Simulation summary

Crystal; Symmetry; System; experiment; Functional; Atomic volume [Å^3/atom]
Ti6Nb2VZn3; Cmmm; -1.2% biaxial strain in the (001) plane; -; r²SCAN; 16
Cd5(PO4)3Cl; P63/m; -; volume = 12.42 Å³/atom (diffraction); r²SCAN; 13
AlGaCu₂S₄; #82; -1.5% uniaxial strain along [110]; -; r²SCAN; 18
K₆OTe₂; #164; -; -; PET-OMat-S (machine-learned potential); 34
Ru₂CaBa₃O₉; #164; -; Ru2CaBa3O9 (P63/mmc): volume = 14.60 Å³/atom (diffraction); r²SCAN; 14
Al₄Au₃Ba₂As; #115; -; -; GGA-PBEsol; 22
Sn₂Am₂O₇; #227; -; -; r²SCAN; 13
Tl₅Po₂Cl; #140; -; -; r2SCAN+rVV10; 33
RhHgRbF₆; #149; -; -; r²SCAN; 19
MgScHo; #62; -; -; GGA-PBEsol; 25
MoVSi; #46; -; -; GGA-PBEsol; 14
InAgMgTe₃; #8; -; -; GGA-PBEsol; 33
Sr₂N₂S; #15; -; -; r²SCAN; 20
Sn₂O; #136; -; -; r2SCAN+SOC; 22
CuPdHf₂; #123; -; -; r²SCAN; 17
Ca₃SSe₂; #164; -; -; GGA-PBEsol; 24
Zn₂Mg₂S₃Te; #65; -; -; PET-OMat-S (machine-learned potential); 19
Ba₄SeTe₃; #47; -; -; r2SCAN+D4; 42
AlGa₂Ba₂Si; #115; -; -; GGA-PBEsol; 27
SnCuLaSe₃; #11; -; -; r2SCAN+rVV10; 26
Al₂ZnAu₄Mg; #166; -; -; r²SCAN; 16
MgRuGa2; Cmcm; -; -; r²SCAN; 16
BiTl₂Au; #63; -; -; r2SCAN+rVV10; 29
InTi₃Hf₂; #26; -; -; r²SCAN; 20